formula & space group & system & method & remark & theoretical band gap Eg [eV] & expt. \\
\hline
PbMgSSe & C2/m & - & vdW-DF2 & - & 1.10 & - \\
Na2TlCeI6 & R3 & - & HSE & - & 3.85 & - \\
Tl2Ca2Pb2Mg3Ge4Se16 & I-42d & - & HSE & - & 2.38 & - \\
CO2 & P42/mnm & under 4 GPa pressure & LDA & - & 6.52 & - \\
Ti10Sn6Sb & P-31m & - & r²SCAN & - & 0.00 & - \\
ordered Hg0.4Zn0.6S0.2Te0.8 & R3m & in the Cd2Zn3STe4 lattice & HSE & - & 0.47 & - \\
ordered CdS0.2Te0.8 & I-4 & - & HSE & - & 1.52 & - \\
NaW4Si9P15 & P-3m1 & - & HSE & - & 1.10 & - \\
RbBeTiSe3 & P21/m & - & HSE & - & 1.04 & - \\
AlAsO4 & Cmcm & - & HSE & - & 5.03 & - \\
Li8Sr2Al2Sb2Se5 & R-3m & - & HSE & - & 1.54 & - \\
TiB2O5 & Amm2 & - & r2SCANh & - & 4.09 & - \\
Rb2Cd2PoO6 & C2/m & - & HSE & - & 2.45 & - \\
Th3Sb4 & I-43d & - & HSEsol & without spin-orbit coupling & 0.17 & - \\
RhPdP & Pnma & - & r²SCAN & - & 0.00 & - \\
Ta2ReBe2 & P4/mbm & - & r²SCAN & - & 0.00 & - \\
LiAgP2S6 & C2/c & - & r²SCAN & - & 2.00 & - \\
MgNi2AsO6 & P1 & - & HSE & - & 2.21 & - \\
C4H6N4O3Se2 & P-1 & in the C4H6N4O3S2 lattice & HSEsol & - & 4.04 & - \\
layered perovskite Na2La2Ti3O10 & - & - & GW (G0W0@r2SCAN) & - & 4.12 & band gap 3.5 eV (powder) \\
ReTiMoS6 & P3m1 & - & HSE06+D3(BJ) & doubtful: the cell isn't fully relaxed & 0.00 & - \\
BiSn4V15O48 & P1 & - & HSE & - & 3.09 & - \\
Ba2ZnAmO6 & Fm-3m & - & HSE & - & 2.26 & - \\
TaNb2Sn & Ama2 & - & r²SCAN & - & 0.00 & - \\
Mg2RuH6 & Fm-3m & -1% uniaxial strain along [111] & B1WC & - & 4.40 & - \\
TeO2 & C2 & - & HSE & - & 4.32 & TeO2 (P41212): optical gap 3.69 eV (from a Tauc plot for an indirect gap, at room temperature, by diffuse reflectance, on a powder) \\
BaSn0.2Zr0.8(PO4)2 & C2/m & statistically disordered mixed crystal & HSE & - & 6.24 & - \\
Nb3SI3Br4 & P3m1 & - & HSE & - & 1.52 & - \\
AgLiWO4 & I-4 & - & evGW0@r2SCAN & - & 4.85 & - \\
RbNaMgO2 & C2/c & under biaxial strain of -1.5% in the (001) plane & HSE & - & 4.31 & - \\
Mg7P3 & P63mc & - & GGA-PBEsol & - & 0.00 & - \\
Bi4O7 & P-1 & - & r2SCAN-L & - & 1.22 & band gap 1.82 eV (powder, UV-vis diffuse reflectance) \\